Simulation summary

Within DFT (PBE), SrPtTl₂ in Cmcm is found to have a formation energy from the elements of -0.45 eV per atom.
Within HSE06 hybrid DFT, Cs₂SiF₆ in Fm-3m is found to have a volume of 20.4 Å³/atom. When it is measured, the volume is 19.52 Å³/atom (diffraction).
HgPdO₃ in Cmmm was studied in r2SCAN meta-GGA, where its net magnetic moment μ equals 0.00 Bohr magnetons per atom.
Within DFT (PBE), PtSnSe in Pmn2₁ is found to have a mass per unit volume of 9.74 g/cm3, an energy above the lowest-energy combination of other phases of 15 meV/atom, an E_coh of 4.32 eV per atom and a DOS at E_F of 0.106 per eV per atom.